{"formula": "O4TeTi", "sg": "Pnna", "xc": "r2SCANh", "net moment [μB per atom]": 0.0}
{"formula": "CaNbO4", "sg": "P-1", "xc": "HSE06", "theoretical band gap [eV]": 4.7}
{"formula": "Ag2Se3Sn", "sg": "Imm2", "case": "(110)-oriented surface, Ag-terminated, with Se and Ag beneath and, on the other side, Se-terminated, with Sn beneath", "xc": "r2SCAN+rVV10", "mean surface energy [J/m²]": 0.43, "mean tensile surface stress averaged over directions [N/m]": 0.2}
{"formula": "cubic Na3SbSe4", "sg": "I-43m", "measured": "volume = 26.38 Å³/atom (diffraction)", "xc": "PBEsol", "volume [Å³ per atom]": 25}
{"formula": "NiRuSb2Ti2", "sg": "I-42d", "case": "holes", "xc": "r2SCAN+SOC", "remark": "The undoped crystal's own electrons and holes change the coefficient by 10 μV/K or more up to 10¹⁹ per cm³ at 600 K and up to 10²⁰ at 900 K, and the second set's often at heavier doping and lower temperature too. Those values, of which some even have their sign reversed, hang on the gap, and on giving electrons and holes the same relaxation time. HSE06 gives these bands a gap of 0.75 eV", "highest power factor over relaxation time (300 K) [×10¹⁰ W/(m K² s)]": 14, "highest power factor over relaxation time (600 K) [×10¹⁰ W/(m K² s)]": 40, "highest power factor over relaxation time (900 K) [×10¹⁰ W/(m K² s)]": 60}
{"formula": "V4Ge2CN", "sg": "P-3m1", "xc": "r²SCAN", "wavelength (dip in reflectance) [nm]": 410, "reflectance (dip in reflectance) [%]": 39}
{"formula": "CdGeKTe4Tl", "sg": "I222", "xc": "r2SCAN+rVV10", "mean Bader charge (K) [e]": 0.79, "mean Bader charge (Tl) [e]": 0.46, "mean Bader charge (Cd) [e]": 0.60, "mean Bader charge (Ge) [e]": 0.45, "mean Bader charge (Te) [e]": -0.57}
{"formula": "Cu2Ti3O8", "sg": "C2/m", "xc": "r2SCAN+U", "largest atomic moment [μB]": 0.71, "magnetisation [T]": 0.00, "lead of parallel spins over the best other order [meV per magnetic atom]": -5}
{"formula": "MnFePd2Ni4", "sg": "P4/mmm", "case": "-0.5% biaxial strain in the (001) plane", "xc": "optB88-vdW", "density of states within about 0.2 eV of the Fermi level [states/eV per atom]": 0.735, "spin polarisation near the Fermi level [%]": -40.68, "largest spin moment on one atom [μB]": 3.434}
{"formula": "Na3Np4O12", "sg": "C2/c", "xc": "r²SCAN", "net moment [μB per atom]": 0.0}
{"formula": "BaZn2P2", "sg": "I4/mmm", "xc": "r²SCAN", "shear modulus [GPa]": 33.2, "Young's modulus [GPa]": 84.3, "Poisson ratio": 0.27, "density [g/cm³]": 5.15, "hydrostatic bulk modulus [GPa]": 60.6, "universal anisotropy index": 0.80}
{"formula": "CdCu2S3SiTe", "sg": "Cm", "xc": "PBEsol+D3(BJ)", "remark": "doubtful: it includes the strain energy of another functional's geometry", "energy of formation [eV per atom]": -0.4}
{"formula": "Gd4IrTe3", "sg": "R-3m", "xc": "r2SCAN+rVV10", "density [g/cm³]": 8.78, "energy above competing phases [meV/atom]": 59, "cohesive energy [eV/atom]": 5.42, "states at Fermi level [per eV per atom]": 0.55}
{"formula": "InPdSc4Zn2", "sg": "R-3m", "xc": "r²SCAN", "resistivity times mean free path along worst axis [×10⁻¹⁶ Ω m²]": 16.6}
{"formula": "As2LaZn", "sg": "P4/nmm", "xc": "r²SCAN", "plasma frequency [eV]": 3.77, "rms Fermi velocity [×10⁵ m/s]": 6.44, "resistivity times mean free path [×10⁻¹⁶ Ω m²]": 24.4, "lowest plasma frequency [eV]": 1.99, "highest plasma frequency [eV]": 4.40, "resistivity times mean free path along best axis [×10⁻¹⁶ Ω m²]": 18.5}
{"formula": "Ca2IrPtSn4", "sg": "Amm2", "xc": "r²SCAN", "electrons per atom (filled shells, Sn 5p)": 3.0, "band centre from the Fermi level (filled shells, Sn 5p) [eV]": -3.37}
{"formula": "AuMgO2", "sg": "Cmmm", "xc": "r²SCAN", "elastic constant (C11) [GPa]": 265, "elastic constant (C12) [GPa]": 71.8, "elastic constant (C13) [GPa]": 31.1, "elastic constant (C22) [GPa]": 341, "elastic constant (C23) [GPa]": 135, "elastic constant (C33) [GPa]": 297}
{"formula": "LiOH·H2O", "sg": "C2/m", "xc": "r2SCAN+rVV10", "vibrational free energy (50 K) [meV/atom]": 191, "vibrational free energy (100 K) [meV/atom]": 190, "vibrational free energy (200 K) [meV/atom]": 186, "vibrational free energy (298 K) [meV/atom]": 176, "vibrational free energy (600 K) [meV/atom]": 124, "vibrational free energy (1000 K) [meV/atom]": 14}
{"formula": "Ga3AlAs2Sb2", "sg": "P3m1", "xc": "PET-MAD-S 1.6 (machine-learned potential)", "volume [Å³ per atom]": 26}
{"formula": "Be3Cd4O12SSi3", "sg": "P-43n", "case": "at 600 K", "xc": "r²SCAN", "cubic forces at classical thermal displacements percent of harmonic": 20, "four phonon percent of heat carrying phonons scattering": 12, "tunnelling percent of conductivity": 19}
{"formula": "GaLaNi2", "sg": "R-3m", "case": "(10-10)-oriented surface, 12.0 Å film", "xc": "HSEsol", "density of states within about 0.2 eV of the Fermi level [states/eV per atom]": 0.530}
{"formula": "amorphous Si0.84Al0.1B0.06O1.92", "xc": "r2SCAN+rVV10", "remark": "a learned potential made the glass", "Cahill-Pohl minimum thermal conductivity at 300 K [W/(m K)]": 1.0, "Cahill-Pohl minimum thermal conductivity at high temperature [W/(m K)]": 1.2, "longitudinal speed of sound [km/s]": 5.86, "transverse speed of sound [km/s]": 3.50}
{"formula": "Ba2Ga6NiRh", "sg": "R-3m", "xc": "r²SCAN", "quadrupole coupling size (Ni) [MHz]": 9.58, "highest NQR line (Ni) [MHz]": 4.79, "field gradient Vzz (Rh) [×10²¹ V/m²]": -0.33, "field gradient's asymmetry (Rh)": 0.00, "field gradient Vzz (Ga) [×10²¹ V/m²]": -10.6, "field gradient's asymmetry (Ga)": 0.20}
{"formula": "Co3FeIr4", "sg": "I4/mmm", "xc": "r2SCAN+SOC", "orbital moments (spins along c, Fe) [μB]": 0.077, "orbital moments (spins along a, Fe) [μB]": 0.078}
{"formula": "AgRu3Sc4", "sg": "P4/mmm", "xc": "r²SCAN", "interband ε2 (0.5 eV)": 66, "interband ε2 (0.75 eV)": 38, "interband ε2 (1 eV)": 33, "interband ε2 (1.25 eV)": 23, "interband ε2 (1.5 eV)": 18, "interband ε2 (2 eV)": 15}
{"formula": "Ca2InAlF8", "sg": "P2/m", "xc": "r²SCAN", "quadrupole coupling size (In) [MHz]": 171, "highest NQR line (In) [MHz]": 27.6, "field gradient Vzz (Al) [×10²¹ V/m²]": 1.20, "field gradient's asymmetry (Al)": 0.20, "quadrupole coupling size (Al) [MHz]": 4.24, "highest NQR line (Al) [MHz]": 1.26}
{"formula": "C20H14F4O4", "sg": "P-1", "xc": "r2SCAN+rVV10", "mean Bader basin volume (C) [Å³]": 9.3, "mean Bader basin volume (H) [Å³]": 5.7, "mean Bader basin volume (O) [Å³]": 15.2, "mean Bader basin volume (F) [Å³]": 16.4}
{"formula": "SrLaZn4", "sg": "P6/mmm", "xc": "r²SCAN", "states at the Fermi level [per eV per atom]": 0.96}
{"formula": "Bi4Nb2O11", "sg": "P-1", "case": "holes", "xc": "r2SCAN+SOC", "remark": "The holes are so heavy that they may hop rather than move in bands, which the calculation assumes", "Seebeck coefficient at 900 K (doping 1e+18 per cm³) [μV/K]": 783, "Seebeck coefficient at 900 K (doping 1e+19 per cm³) [μV/K]": 585, "Seebeck coefficient at 900 K (doping 1e+20 per cm³) [μV/K]": 386, "Seebeck coefficient at 900 K (doping 1e+21 per cm³) [μV/K]": 185}
{"formula": "MoNi6Pt", "sg": "Fmmm", "xc": "r²SCAN", "states at Fermi level with spin-orbit coupling [per eV per atom]": 0.86}
{"formula": "As2BeIn2P2Sn", "sg": "C2", "xc": "HISS+SOC", "theoretical smallest direct gap [eV]": 1.667}
{"formula": "HfNb4In", "sg": "Cmmm", "xc": "r²SCAN", "remark": "metallic, and in good metals electrons carry most of the heat", "bulk over shear modulus": 2.44, "longitudinal sound speed [km/s]": 4.74, "transverse sound speed [km/s]": 2.44, "mean sound speed [km/s]": 2.73, "Debye temperature [K]": 302, "minimum lattice thermal conductivity [W/(m K)]": 0.74}